| crystal | symmetry | method | slope of ω(P) for the highest-energy phonon [cm-1/GPa] | Grüneisen parameter of the highest-frequency mode | minimum phonon Gruneisen parameter with a low-frequency cutoff of 50 cm-1 | bulk modulus (K) [GPa] | experiment |
|---|---|---|---|---|---|---|---|
| Sr-åkermanite (Sr2MgSi2O7) | P-421m | DFT (r2SCAN) | 8.3 | 0.78 | 0.12 | 95 | bulk modulus 107 GPa (high-pressure synchrotron X-ray diffraction) |
| monoclinic YAl3O6 | C2/c | DFT (r2SCAN) | 4.0 | 0.77 | 0.35 | 170 | - |